DFT results

| Formula | Space group | Functional | ΔE_f [eV/atom] | experimental value |
|---|---|---|---|---|
| W2V4C5Si | P3m1 | PBEsol | -0.2 | - |
| BiF2Pb2SbZn2 | P4mm | r²SCAN | -0.9 | - |
| BaHgI4 | I41/amd | r²SCAN+rVV10 | -1.1 | - |
| ErUC2 | R-3m | r²SCAN | -0.5 | - |
| intermetallic Ag7Al3 | Pm | r²SCAN | 0.0 | - |
| AsMoP | C2/m | WC | -0.4 | - |
| B19 MoRh | Pmma | r²SCAN | -0.2 | - |
| Mg4ZnS3Se2 | Cm | r²SCAN | -1.4 | - |
| Eu2Ge2OS6Zn | P-42_1m | HSEsol | -1.4 | - |
| AgNi2O6Se | P1 | r²SCAN+U | -0.8 | - |
| alpha-chromium(IV) fluoride | P4_2/mnm | r²SCAN+U+rVV10 | -2.6 | formation enthalpy = -1203 kJ/mol (at 298 K, from gas-phase and heterogeneous equilibria) |
| La4BiO4I | C2/m | r²SCAN | -3.1 | - |
| sodium chromium selenide (Na2CrSe3) | C2/m | r²SCAN | -1.0 | - |
| CsNa2GdBr6 | R3 | r²SCAN+rVV10 | -2.0 | - |
| intermetallic ZrPtZn2 | Cmcm | r²SCAN | -0.6 | - |
| ZrNF (zirconium nitride fluoride) | P2_1/c | HSE06 | -2.7 | - |
| ordered BaHf0.5Ti0.5RhSb2 | C222 | PET-OMAD-S (machine-learned potential) | -0.7 | - |
| GeO4RbY | Pnma | r²SCAN+rVV10 | -2.6 | - |
| Ni20GaGe2B6 | Fm-3m | r²SCAN | -0.3 | - |
| intermetallic VRe2 | I4/mmm | BEEF-vdW | -0.2 | - |
| intermetallic MnFe5Ni2 | P4/mmm | PET-OMat-S (machine-learned potential) | 0.1 | - |
| H4S3Sr | Pmc2_1 | r²SCAN+rVV10 | -0.8 | - |
| CrMnIr6 | P-6m2 | r²SCAN | -0.2 | - |
| Ag2HgGeTeSe3 | Cm | r²SCAN+rVV10 | -0.2 | - |
| orthorhombic barium carbonate | Pnma | HSEsol | -2.4 | formation enthalpy = -1219 kJ/mol, or -2.527 eV/atom (witherite, 298 K) |
| Rb2TcBr6 | Fm-3m | r²SCAN+rVV10 | -1.3 | - |
| intermetallic ZrMnRh2 | P4/mmm | PBEsol | -0.6 | - |
| calcium hafnium sulfide (CaHf3S6) | R-3 | r²SCAN+rVV10 | -1.9 | - |
| hafnium copper carbide (Hf3CuC) | Cmcm | r²SCAN | -0.6 | - |
| intermetallic FePtNi2 | P4/mmm | HSE06 | -0.4 | - |
| potassium dysprosium uranium sulfide (K3Dy3US8) | R-3m | r²SCAN+rVV10 | -2.1 | - |
| rocksalt lanthanum monoantimonide | Fm-3m | BLYP | -1.3 | formation enthalpy = -261.1 kJ/mol (300 K, direct-reaction isoperibol calorimetry) |